Y₂ScRu₂ (space group #71) / r²SCAN / mean interband ε2 from 800 to 2500 nm 36
MnRh4 (space group I4/m), neutral Rh vacancy / r²SCAN / change of the net moment by a vacancy 0.12 μB
tetragonal Mn2B (space group I4/mcm), neutral B vacancy, B-rich / r²SCAN / unrelaxed formation energy 1.92 eV
Al2GeS (space group I-42d), at 4 GPa / AM05 / volume 21 Å³/atom
indium monobismuthide (space group #129) / r²SCAN (remark: doubtful: it relaxed to a cell whose proportions differ from the given one's by over 8%) / lowest optical phonon at the zone centre (negative if imaginary) 40.88 cm⁻¹
RhPt2Cu5 (space group I4/mmm) / r²SCAN / colour CIELAB (L*) 83 / colour CIELAB (a*) 2 / colour CIELAB (b*) 4 / colour CIELAB (C*) 4
Zr4CSe5 (space group C2/m) / r²SCAN / interband ε2 (3 eV) 7.4 / interband ε2 (5 eV) 10
Sc₅Rh₄Si₆ (space group #71) / r²SCAN / interband ε2 (0.5 eV) 42 / interband ε2 (0.75 eV) 35 / interband ε2 (1 eV) 21 / interband ε2 (1.25 eV) 20 / interband ε2 (1.5 eV) 20 / interband ε2 (2 eV) 14
Ni₅Au₃ (space group #65) / EAM (force field) (remark: without LO-TO splitting) / highest zone-center phonon 224 cm-1
CaCu12 (space group I4/mmm) / r²SCAN / nearest neighbours (Cu–Cu) 2.40 Å / nearest neighbours (Ca–Cu) 2.99 Å
face-centered cubic elemental rhodium, isolated V solute atom / r²SCAN (remark: it replaces Rh) / heat of solution from its element -1.70 eV / heat of solution at saturation 0.05 eV / change of volume -1.0 Å³ per solute atom
Na2CuSnCl6 (space group R3) / WC / formation energy -1.4 eV/atom
AgCu₂PS₄(010)/barium hydride (100) stack / r2SCAN+rVV10 / work of separation 0.91 J/m² / shortest distance across 1.59 Å / interface dipole 1.10 eV
Ca₄PtAu (space group #15) / r²SCAN / mean Bader basin volume (Ca) 18.5 Å³ / mean Bader basin volume (Pt) 43.2 Å³ / mean Bader basin volume (Au) 56.7 Å³
Cd₂GeCl₆ (space group #162) / r2SCAN+rVV10 shifted to the HSE06 gap / refractive index at 589 nm (across c) 2.06 / refractive index at 589 nm (along c) 1.99
CaNb2O6 (space group Pbcn), (010) surface, ending in 2 O over 2 O and 2 O, from the bulk band edges / r²SCAN / surface electron affinity 3.7 eV
WC-type molybdenum monocarbide, +5.4% [0001]/[112̄0] shear strain / r²SCAN / mean distance to the nearest neighbour 2.145 Å / shortest distance from Mo to its first shell of neighbours 2.145 Å / longest distance from Mo to its first shell of neighbours 2.245 Å
MgIn2O4 (space group Imma) / r2SCAN+rVV10 / largest acousto-optic figure of merit for longitudinal sound 2.30 10⁻¹⁵ s³/kg / largest Brillouin figure n⁷p²/ρv 62.2 10⁻⁹ m² s/kg / change of the mean refractive index with pressure -3.42 10⁻³ per GPa / largest stress-optic coefficient 5.25 per TPa
niobium electrode on a-ZrO₂ / r²SCAN (remark: a learned potential made the glass) / work function of the parted electrode 3.860 eV / unrelaxed work of separation 3.207 J/m²
BaMgF4 (space group Cmc21) / r2SCAN+rVV10 / volume 14 Å³/atom [expt.: volume = 14.50 Å³/atom (200 K, diffraction)]
silver(001) on top of N-terminated molybdenum mononitride (112̄0) / r2SCAN+rVV10 / work of separation 1.07 J/m² / work of adhesion (at most twice the metal's surface energy) 1.07 J/m² / contact angle 100 degrees / spacing 1.55 Å
CaPt₄Ge₂ (space group #136) / r²SCAN / unscreened plasma energy of free electrons 4.02 eV / least unscreened plasma energy over polarisations 3.17 eV / lowest plasmon 14.42 eV / plasmonic quality −ε1/ε2 at 633 nm 0.12 / sunlight absorbed by an opaque piece 41 % / daylight through a 10 nm film 22 %
Cs2CoCrS4 (space group Fddd) / r2SCAN+rVV10 / energy above hull 0.0 meV/atom / cohesive energy 3.89 eV/atom / density 3.71 g/cm³
I4/mmm NbPd3(001) on F-43m CdSe(100) / r2SCAN+rVV10 with HSE06 band edges (remark: this method failed a lab check: a barrier's change between two metals on one substrate) / electron barrier 0.42 eV / hole barrier 0.97 eV
ZrSi2-type hafnium digermanide / r²SCAN / bulk modulus 121 GPa
infinite-layer SrCuO2 (space group P4/mmm) / LAK / density of states within about 0.2 eV of the Fermi level 0.174 states/eV per atom / mean Fermi velocity 6.864 10⁵ m/s
Tb₆FeSb₂ (space group #189), 121Sb Mössbauer resonance / r2SCAN+rVV10 / isomer shift against InSb (Sb) 1.73 mm/s / quadrupole coupling (Sb) 0.88 mm/s / field gradient Vzz (Sb) -2.01 ×10²¹ V/m² / field gradient's asymmetry (Sb) 0.00
Rh2FeSi (space group Cmcm) / r²SCAN / mean Bader charge (Rh) -0.78 e / mean Bader charge (Fe) 0.70 e / mean Bader charge (Si) 0.86 e
C₂₄H₁₈CuN₂O₈ (space group #2) / r2SCAN+rVV10 / mean Bader basin volume (N) 11.9 Å³ / mean Bader basin volume (H) 5.3 Å³ / mean Bader basin volume (Cu) 9.8 Å³ / mean Bader basin volume (C) 9.9 Å³ / mean Bader basin volume (O) 16.0 Å³
Mg₅Al₂Te₈ (space group #119) / r2SCAN+rVV10 / bulk modulus 34 GPa
La₃Al₂Ge₄ (space group #12) / r²SCAN / wavelength (dip in reflectance) 500 nm / reflectance (dip in reflectance) 48 %
La₅O₂NS₄ (space group #11) / HSE06+D3 / computed band gap 2.6 eV